Simulation summary

crystal, symmetry, system, functional, remark, result, experimental value
Sr3CaU2N6, C2/m, -, r2SCAN, -, conduction-band effective mass along c 0.53 mₑ; electron mass parallel to the b-axis 0.63 mₑ; effective electron mass along a* 1.2 mₑ, -
hexagonal ordered Li3As0.5Sb0.5, P-6m2, -, PBEsol, -, εs 13, -
BaAl4O7, Pmn21, "Cl on O's site, site 4b at 0.13 0.73 0.83", DD-RSH-CAM, -, (+/−) level relative to the valence band maximum 7.21 eV; (+/−) level's depth below the conduction band minimum 1.17 eV, -
TaSi2(10-10) (P6422)/TbVO4(100) (I41/amd), -, -, r2SCAN+rVV10, -, shortest film–substrate distance 1.96 angstrom; interface dipole Δ -0.81 eV, -
NdPdCd2, Cmcm, -, r2SCAN, -, absorptive part of the interband relative permittivity at 3 eV 11; absorptive part of the interband relative permittivity at 5 eV 5.6, -
monoclinic CSe3Ti3, P21/m, -, r2SCAN, -, 3d orbital population per Ti atom (occupied states) 2.8; Ti 3d-band center vs. EF (occupied states) -2.77 eV; 2p orbital population per C atom (occupied states) 3.4; C 2p-band center vs. EF (occupied states) -3.55 eV; 4p orbital population per Se atom (occupied states) 4.5; Se 4p-band center vs. EF (occupied states) -3.27 eV, -
orthorhombic CrCuS3Sr, Cmcm, at 600 K, r2SCAN, -, "median phonon group velocity (heat-carrying modes, κ_max direction) 2.4 km/s; median lifetime of heat-carrying phonons along the direction of highest thermal conductivity 2.3 ps", -
trigonal Se2Si, P-3m1, -, r2SCAN+rVV10, -, ρ_calc 4.75 g/cc; formation energy ΔEcp relative to the most competing phases 109 meV/atom; cohesive energy per atom 3.80 eV per atom, "Se2Si (phase not stated): density = 3.665 g/cm³, cohesive energy = 3.61 eV per atom (heats of formation)"
hexagonal SZn, -, -2.4% uniaxial strain along [11-20], Stillinger-Weber (force field), -, cell volume per atom 20 A^3/atom, unstrained SZn (P63mc): volume = 19.81 Å³/atom (diffraction)
Ba2AgSb, Fm-3m, Sb vacancy, DD-RSH-CAM, -, (+/0) level relative to the valence band maximum 0.34 eV; (+/0) level's depth below the conduction band minimum 0.00 eV, -
"hydrogenated amorphous silicon, with 10% H", -, H vacancy, HSE06, this method failed its lab check in oxides; a learned potential made the glass, standard deviation of the (+1/0) charge transition level above the VBM across sites 0.14 eV; standard deviation of the (0/-1) charge transition level above the VBM across sites 0.18 eV, -
monoclinic Pt6RuTa2, C2/m, -, r2SCAN, -, cell volume per atom 15 A^3/atom, -
rhombohedral Sb2Se3, R-3m, -, HSE06, -, calculated band gap 0.3 eV, "Sb2Se3 (orthorhombic, Pnma): band gap = 1.2 eV (0 K, approximate)"
monoclinic S2SeSnY4, P2/m, -, r2SCAN, -, absorption cross section per unit volume of a small sphere in water from 400 to 700 nm 21 μm²/μm³; absorption cross section per unit volume of a small sphere in water from 700 to 1350 nm 13 μm²/μm³, -
rhombohedral Ca2Hf7O16, R-3, p-type carriers, r2SCAN + spin-orbit coupling, -, thermoelectric power at 300 K and a carrier density of 1e+18 cm⁻³ 672 μV/K; thermoelectric power at 300 K and a carrier density of 1e+19 cm⁻³ 474 μV/K; thermoelectric power at 300 K and a carrier density of 1e+20 cm⁻³ 276 μV/K; thermoelectric power at 300 K and a carrier density of 1e+21 cm⁻³ 87 μV/K, -
tetragonal CdCs2F5InO, I4mm, -, r2SCAN+rVV10, -, B0 73 GPa, -
Si0.59B0.3Ca0.06Ba0.05O1.539N0.134 glass, -, -, r2SCAN, a learned potential made the glass, dielectric constant κ (static) 5.928, -
tetragonal Bi2O2Se, I4/mmm, on the r2SCAN structure, CAM-B3LYP, -, calculated band gap 3.5 eV, -
Ti2AlN(0001) (P63/mmc)/NbAs2(10-1) (C2/m), -, -, r2SCAN+rVV10, -, work of separation per unit area 3.33 J/m²; shortest film–substrate distance 2.34 angstrom; ΔΦ (Ti2AlN relative to NbAs2) -0.20 eV, -
orthorhombic O7Si2SrTi, Cmcm, -, r2SCAN, -, frequency of the highest polar LO mode 1304 cm^-1, -
orthorhombic CaNi2O4, Pnma, -, r2SCAN+U, -, NN Ni–O separation 1.93 angstrom; NN Ca–O separation 2.34 angstrom, -
monoclinic O8Sn3Zn2, C2/m, -, r2SCAN shifted to the HSE06 gap, -, "index of refraction at 589 nm approximately perpendicular to the bc-plane 1.92; n (λ = 589 nm, E at 4° to c) 1.99; b-axis refractive index at 589 nm 1.99", -
(101)-oriented tetragonal SiW surface, P4/nmm, -, r2SCAN, -, surface energy σ 2.7 J/m², -
CdCl2(0001) (R-3m)/RbYS2(11-20) (R-3m), -, -, r2SCAN+rVV10, -, work of separation per unit area 0.215 J/m²; shortest film–substrate distance 3.14 angstrom; interface dipole Δ 0.0364 eV, -
InAl2P3, Imm2, -, r2SCANh, -, optical dielectric constant 7.68; lowest zone-centre optical mode frequency 98 cm^-1; maximum phonon frequency ω_max at Γ (with NAC) 486 cm^-1, -
orthorhombic B10RuY2, Pbam, -, r2SCAN, -, stiffness matrix element C44 65.2 GPa; stiffness matrix element C55 59.4 GPa; stiffness matrix element C66 218 GPa, -
Gd2S3-type Y2O3, Pnma, interstitial Fe, "r2SCAN, against HSE06's band edges", -, "trap depth of the deepest defect level, relative to the nearest band edge 2.13 eV", -
orthorhombic Ba3Bi4Li4, Immm, -, r2SCAN+rVV10, -, optical reflectivity R at 450 nm 44 %; optical reflectivity R at 550 nm 39 %; optical reflectivity R at 633 nm 35 %; optical reflectivity R at 650 nm 34 %, -
monoclinic N3Ti3Zr, Cm, -, PBEsol, -, magnetic moment per atom 0.0 μB/atom, -
triclinic IrRuTe6, P-1, -, r2SCAN+rVV10, -, absorptive part of the interband relative permittivity at 0.5 eV 25; absorptive part of the interband relative permittivity at 0.75 eV 28; absorptive part of the interband relative permittivity at 1 eV 22; absorptive part of the interband relative permittivity at 1.25 eV 21; absorptive part of the interband relative permittivity at 1.5 eV 21; absorptive part of the interband relative permittivity at 2 eV 18, -
YAuGa, C2/m, -, r2SCAN, -, energy width ΔE of the hyperbolic window 0.00 eV; mean interband ε″ (800–2500 nm) 31, -
Rb3Cu2F6, I4/mmm, -, r2SCAN+U, -, daylight transmittance of a 10 nm film 99 %; energy width ΔE of the hyperbolic window 0.69 eV; mean interband ε″ (800–2500 nm) 0.00, -